1. CdTe, biaxially strained by +1.5% in the (001) plane: LDA volume 32.8 Å³/atom; vs experiment: unstrained CdTe (F-43m): volume 34.01 Å³/atom (diffraction)
2. Ba2LaSbO6 in C2/m: r²SCAN volume 16.2 Å³/atom
3. CrVS3 in P6322: r²SCAN volume 16.9 Å³/atom
4. BaSr2RhO5 in Immm: r²SCAN volume 15.1 Å³/atom
5. CuCoO3 in P1: r2SCAN+U volume 9.0 Å³/atom
6. half-Heusler TiNiSn: MACE-MPA-0 (machine-learned potential) volume 17.5 Å³/atom; vs experiment: volume 17.47 Å³/atom (diffraction)
7. ordered In0.5Ga0.5N in R3m, +3% strain applied along the [0001] axis: PBEsol volume 13.6 Å³/atom
8. LuPdSn in P-62m: r²SCAN volume 20.8 Å³/atom
9. ordered Cd0.5Hg0.5Se in P-4m2: PET-OMAD-S (machine-learned potential) volume 28.5 Å³/atom
10. smithsonite (ZnCO3) in R-3c: PBE+D3(BJ) volume 9.6 Å³/atom; vs experiment: volume 9.39 Å³/atom (diffraction)
11. Th2TeI2 in R-3m: r2SCAN+rVV10 volume 34.7 Å³/atom
12. NbBC in Cmcm: PBEsol volume 9.3 Å³/atom
13. nickeline (NiAs) in P6_3/mmc, biaxially strained by +1% in the (11-20) plane: PET-OMat-S (machine-learned potential) volume 14.5 Å³/atom; vs experiment: unstrained NiAs (P63/mmc): volume 14.07 Å³/atom (diffraction)
14. Pb2InSe2Cl in P3m1: r2SCAN+rVV10 volume 29.8 Å³/atom
15. ThSb in Fm-3m: r²SCAN volume 32.4 Å³/atom; vs experiment: volume 31.52 Å³/atom (diffraction)
16. RbVO3 in P2_1/m, non-spin-polarized: r2SCAN+U volume 18.8 Å³/atom; vs experiment: RbVO3 (Pbcm): volume 17.18 Å³/atom (diffraction)
17. Al2GeC2 in P-3m1: r²SCAN volume 12.6 Å³/atom
18. Cu2Ta3S6 in Cm: PBE volume 17.7 Å³/atom
19. B4 MgO: PBEsol volume 11.8 Å³/atom; vs experiment: MgO (Fm-3m): volume 9.34 Å³/atom (296 K, diffraction)
20. Be2PO2F5 in Cm: PBE volume 25.3 Å³/atom
21. D022 TiAl3 in I4/mmm: r2SCAN+rVV10 volume 15.6 Å³/atom
22. Au2ZrAl in Fm-3m: r²SCAN volume 18.1 Å³/atom
23. LiGdW2O8 in P-1: r2SCAN+U volume 12.9 Å³/atom
24. Y2Ni2In in Cmmm: r2SCAN+rVV10 volume 20.1 Å³/atom
25. Re2O5 in P6/mmm: r²SCAN volume 19.4 Å³/atom
26. KCoMnF6 in I-4m2: r2SCAN+U volume 14.0 Å³/atom
27. fluorite-type SrF2: PBEsol volume 16.0 Å³/atom; vs experiment: volume 15.54 Å³/atom (diffraction)
28. Pt2In3 in P-3m1: r²SCAN volume 20.1 Å³/atom
29. Mn3PdO8 in R-3m: r2SCAN+U+rVV10 volume 10.7 Å³/atom
30. AgNbO3 in R-3c: r²SCAN volume 12.1 Å³/atom; vs experiment: AgNbO3 (Pbcm): volume 12.15 Å³/atom (292 K, diffraction)
31. Ta3SbSe10 in P4mm: MACE-MPA-0 (machine-learned potential) volume 44.2 Å³/atom
32. W2IrPt in Pmm2: PET-OMAD-S (machine-learned potential) volume 14.9 Å³/atom